First-principles data

formula & space group & case & experiment & theory & computed band gap [eV] \\
\hline
LiBaCuSiTe4 & I-4 & - & - & hybrid DFT (HSE06) & 1.29 \\
monoclinic potassium sodium iron bromide (KNaFeBr$_{4}$) & P2$_{1}$ & - & - & hybrid DFT (HSE06) & 3.62 \\
Cd3SnAt8 & Pm & - & - & hybrid DFT (HSE06) & 1.57 \\
gamma-disilver tungstate & Fd$\bar{3}$m & geometry optimized with r2SCAN & band gap 3.21 eV (powder, diffuse reflectance) & r2SCAN0 & 4.36 \\
orthorhombic strontium palladium oxide (Sr$_{2}$PdO$_{3}$) & Immm & - & - & hybrid DFT (HSE06) & 2.04 \\
orthorhombic hafnium zirconium boride (HfZrB$_{4}$) & Immm & fixed HfTaB$_{4}$ cell & - & hybrid DFT (HSE06) & 0.00 \\
Tl3Sr2US6 & C2/m & - & - & hybrid DFT (HSE06) & 2.30 \\
orthorhombic ZrNbGa$_{4}$ intermetallic & Pmmm & - & - & DFT (r2SCAN) & 0.00 \\